Calculated properties

DFT-r2SCAN predicts that a Ca2F12Li2LuNd(10-11) slab [P3, No. 143] has an E_surf of 0.76 J/m2.
r2SCAN+U predicts that the ytterbium neptunium oxide Yb2NpO6 [P42/mnm, No. 136] has a number of electrons in occupied 5f states per Np atom of 3.5, a centroid of the occupied Np 5f PDOS (E_VBM = 0) of -1.64 eV, a number of electrons in occupied 2p states per O atom of 4.7 and a centroid of the occupied O 2p PDOS (E_VBM = 0) of -2.32 eV.
DFT-r2SCAN gives the zirconium tin nitride Zr2SnN [R-3m, No. 166] a formation energy of -1.16 eV per atom.
DFT-r2SCAN gives VMnCo2 intermetallic [P4/mmm, No. 123] a L* value of 83, an a* (CIELAB colour) of -1, a colour coordinate b* of 0.00 and a C* (CIELAB color) of 1.
r2SCAN+U+rVV10 shifted to the HSE06 gap predicts that the thallium silver molybdenum chloride TlAg2MoCl6 [R-3, No. 148] has an index of refraction at 589 nm for light polarized perpendicular to the c-axis of 2.03 and a refractive index along the c axis at 589 nm of 2.04.
r2SCAN+rVV10 with HSE06 band edges gives Al incorporated on the Si sublattice in Se2Si [P21/c, No. 14] (Wyck. 4e, frac. coords 0.16 0.15 0.28, defect's lowest-energy growth limit) (remark: further charges may be stable) a formation energy (EF = Eg/2) of -0.01 eV.
HSE06 + spin-orbit coupling predicts that electrons in the conduction band of scandium silver germanide ScAgGe [P-62m, No. 189] has a Seebeck coefficient S at T = 600 K and doping concentration 1e+18 cm⁻³ of -9 μV/K, a Seebeck coefficient S at T = 600 K and doping concentration 1e+19 cm⁻³ of -9 μV/K, a Seebeck coefficient S at T = 600 K and doping concentration 1e+20 cm⁻³ of -14 μV/K and a Seebeck coefficient S at T = 600 K and doping concentration 1e+21 cm⁻³ of -23 μV/K.
B3LYP predicts that paramelaconite (Cu4O3) (remark: in its own antiferromagnetic order) has a net magnetic moment μ of 0.00 Bohr magnetons per atom.
PBEsol+DMFT predicts that Sn incorporated on the Pt sublattice in CoPt3 intermetallic [Pm-3m, No. 221] (1-in-24 replacement) has a largest paramagnetic-state d-shell local moment at long times of 1.656 Bohr magnetons and a largest instantaneous d-electron local moment of 1.928 Bohr magnetons.
DFT-HSE06 gives Ba6Sb3As [P21/c] a computed Eg^dir of 1.36 eV, a computed energy gap including spin-orbit interaction of 1.27 eV and a computed lowest direct bandgap including spin-orbit interaction of 1.27 eV.
DFT-HSE06 predicts that Ru3P2 [P-3m1] has a lowest optical-branch frequency at the BZ center (negative for an imaginary mode) of 166.2 cm^-1.
DFT-PBEsol gives pyrite-type O2Zn (+3% uniaxial deformation along [111], cell otherwise fixed) a computed band-gap energy of 2.02 eV. Experiment gives O2Zn (Pa-3) a band gap of 4.6 eV (nanostructure, optical absorption).
r2SCAN+rVV10 gives the cesium lithium zinc chloride CsLiZnCl4 [P21/m, No. 11] an E_above_hull of 29 meV per atom, a cohesive energy (E_coh) of 3.25 eV per atom and a crystal density of 3.14 g/cm³.
r2SCAN with HSE06 band edges predicts that S vacancy in Ag2Al2Se3S [C2] (in the growth that favours it most) has an E_f(q = +2, EF = E_VBM) of 0.43 eV, an E_f(q = 0, EF = E_VBM) of 1.90 eV, an E_f(q = -1, EF = E_VBM) of 4.13 eV and an E_f(q = -2, EF = E_VBM) of 7.35 eV.
DFT-r2SCAN predicts that a (001) slab of Mg4Au2In5 intermetallic [P2/m, No. 10] has an E_surf of 0.68 J/m2.
DFT-r2SCAN gives indium beta-alumina (Al11InO17) (600 K) a lattice thermal conductivity along the a axis of 4.6 W/m-K, a phonon thermal conductivity along b of 4.6 W/m-K and a κL,c of 2.1 W/m-K.
DFT-r2SCAN predicts that Eu2UO5 [C2/c] has a Eu atomic magnetic moment μ(Eu) of 6.30 Bohr magnetons and a U atomic magnetic moment μ(U) of 0.86 Bohr magnetons.
r2SCAN+rVV10 gives R32 Ni3Se2(10-11) on Fm-3m PbSe(100) a shortest nearest-neighbour distance across the interface of 2.46 Å.
r2SCAN shifted to the HSE06 gap + spin-orbit coupling predicts that Br2Cl4Fr2Po [I4/mmm, No. 139] has an optical absorption edge at 1 μm⁻¹ (direct transitions only) of 2.97 eV, a computed energy difference ΔE (absorption onset minus band gap) of 0.36 eV, an optical absorption edge at 10 μm⁻¹ (direct transitions only) of 2.97 eV, a direct optical absorption coefficient α at λ = 589 nm of 0.00 per μm and an ideal solar cell efficiency for a 0.5 μm thick absorber with direct absorption only of 4.2 %.
band alignment in G0W0 (on r2SCAN's bands) predicts that a (0001) slab of tantalum molybdenum rhenium oxide Ta4Mo2Re2O23 [R32, No. 155] has a surface G0W0 ionization potential of 9.78 eV and an E_vac − E_CBM (G0W0, most stable face) of 6.86 eV.
HSE06 + spin-orbit coupling predicts that the barium magnesium bismuth antimonide Ba2MgBiSb [Cmc21, No. 36] has an intrinsic thermopower at 600 K with a scattering rate proportional to the density of states of -192 μV/K and an intrinsic thermopower at 900 K with a scattering rate proportional to the density of states of -184 μV/K.
HSE06 + spin-orbit coupling gives p-type carriers in barium vanadium oxide BaV2O6 [P-31m, No. 162] a Seebeck coefficient S at T = 300 K and doping concentration 1e+18 cm⁻³ of 498 μV/K, a Seebeck coefficient S at T = 300 K and doping concentration 1e+19 cm⁻³ of 302 μV/K, a Seebeck coefficient S at T = 300 K and doping concentration 1e+20 cm⁻³ of 129 μV/K and a Seebeck coefficient S at T = 300 K and doping concentration 1e+21 cm⁻³ of 66 μV/K.
DFT-r2SCAN gives the ytterbium europium bismuth oxide Yb2Eu2Bi2O [I4/mmm, No. 139] (ε_biax = +4.5% in the (001) plane) (remark: doubtful: the average over energy may be far from the value at the Fermi level itself, and can even change the other way) a density of states within about 0.2 eV of the Fermi energy of 0.766 states/eV per atom.
DFT-HSE06 gives Au2CaSe4Si [I222, No. 23] a formation energy of -0.75 eV per atom.
DFT-r2SCAN predicts that AsCd2La2O2P [P4mm, No. 99] has a zz component of the Cd electric-field-gradient tensor in its principal axis system of -2.12 ×10²¹ V/m², a (Vxx − Vyy)/Vzz at the Cd site of 0.56, a zz component of the As electric-field-gradient tensor in its principal axis system of 6.27 ×10²¹ V/m², a (Vxx − Vyy)/Vzz at the As site of 0.00, a modulus of the arsenic nuclear quadrupole coupling e²Qq/h of 47.1 MHz and a highest pure quadrupole resonance frequency of arsenic of 23.6 MHz.
TM predicts that Al3BN2P2 [P3m1, No. 156] has a density of states within about 0.2 eV of the Fermi energy of 0.067 states/eV per atom.
DFT-r2SCAN predicts that a Mn2O5P(100) slab [C2/c, No. 15] has a surface IP of 5.16 eV.
DFT-r2SCAN predicts that IrAg2Zn5 [I4/mmm] has a Drude plasma energy ħΩ_p of 6.17 eV, a vF,rms of 9.08 ×10⁵ m/s, a bulk resistivity × electron mean free path of 12.2 ×10⁻¹⁶ Ω m², a minimum plasma frequency of 4.65 eV, an ωp,max of 6.81 eV and a ρλ product along the best axis of 10.1 ×10⁻¹⁶ Ω m².
DFT-r2SCAN predicts that Ag8GaAl2 intermetallic [C2/m, No. 12] has an ε2^inter(0.5 eV) of 98, an ε2^inter(0.75 eV) of 49, an ε2^inter(1 eV) of 26, an ε2^inter(1.25 eV) of 17, an ε2^inter(1.5 eV) of 13 and an ε2^inter(2 eV) of 11.
DFT-r2SCAN predicts that LuPtIn intermetallic [P-62m, No. 189] has a shear modulus μ of 40.0 GPa, a tensile modulus of 108 GPa, a Poisson's ratio of 0.35, a crystal density of 12.9 g/cm³, a modulus of hydrostatic compression of 116 GPa and a universal anisotropy index A^U of 0.60.
SOGGA gives BaPdAs [P-6m2] (remark: doubtful: the average over energy may be far from the value at the Fermi level itself, and can even change the other way) a density of states within about 0.2 eV of the Fermi energy of 0.653 states/eV per atom.
r2SCAN+rVV10 with HSE06 band edges predicts that the rhombohedral KDyS2 (10-14)/cubic PbSe (110) heterojunction (remark: 4f levels left out) has a valence band lineup (KDyS2 measured from PbSe) of -1.26 eV and a conduction band lineup (KDyS2 measured from PbSe) of 1.59 eV.